formula & symmetry & system & theory & remark & result & expt. \\
\hline
Sr4SbPO & I4mm, no. 107 & - & HSE & - & calculated band gap 1.78 eV & - \\
glassy Al0.52Hf0.24Zr0.16Ti0.08O1.74 & - & - & r2SCAN+rVV10 & a learned potential made the glass & harmonic specific heat at 100 K 0.161 J/g·K; harmonic specific heat at 150 K 0.261 J/g·K; harmonic specific heat at 200 K 0.345 J/g·K; harmonic specific heat at 250 K 0.411 J/g·K; harmonic specific heat at room temperature 0.462 J/g·K; harmonic specific heat at 400 K 0.530 J/g·K & - \\
copper manganese indium telluride CuMn2InTe4 & I-42m, no. 121 & - & DFT-LDA & doubtful: it includes the strain energy of another functional's geometry & ΔEf -0.05 eV per atom & - \\
Cu2SiO3 & Cmc21 & - & r²SCAN & - & B/G 4.15; speed of longitudinal sound waves 4.33 km/s; transverse speed of sound 1.85 km/s; vm 2.09 km/s; Debye temperature θD 272 K; κ_min 0.86 W/m·K & - \\
intermetallic Rh2AgSn & Fm-3m, no. 225 & - & r²SCAN & - & bulk modulus 182 GPa & - \\
indium gallium selenide InGaSe3 & C2/m, no. 12 & - & r²SCAN & - & non-SOC r2SCAN band gap 1.01 eV & - \\
sulfur & Fddd, no. 70 & - & r2SCAN+rVV10 & - & volume per atom 32.5 Å³/atom & S (P2/c): volume = 25.48 Å³/atom (120 K, diffraction) \\
HP-LaPdSn & - & - & r2SCAN, from the optical spectrum & - & Drude plasma frequency 2.10 eV & - \\
intermetallic Y2Pt4Ga5 & Fmmm, no. 69 & - & r²SCAN & - & reflectivity for light of wavelength 450 nm 44 %; reflectivity for light of wavelength 550 nm 49 %; reflectivity for light of wavelength 633 nm 53 %; reflectivity for light of wavelength 650 nm 54 % & - \\
calcium lead bromide CaPbBr4 & P2/m, no. 10 & - & r2SCAN+rVV10 & - & effective hole mass for density of states calculations 2.3 mₑ; Nv at room temperature 8.6e+19 cm^-3; splitting of the top two valence bands 0.51 eV & - \\
lithium lanthanum arsenide Li3LaAs2 & P-3m1, no. 164 & at a temperature of 300 K & r²SCAN & - & phonon thermal conductivity along the a axis 3.5 W/m·K; κph ∥ b 3.5 W/m·K; c-axis lattice thermal conductivity 3.3 W/m·K & - \\
4H-SnS2 & P63mc & +3.6% shear strain between [0001] and [1-100] & rVV10 & - & minimum optical phonon frequency ω_min at the Γ point (imaginary modes negative) 25.99 cm^-1 & - \\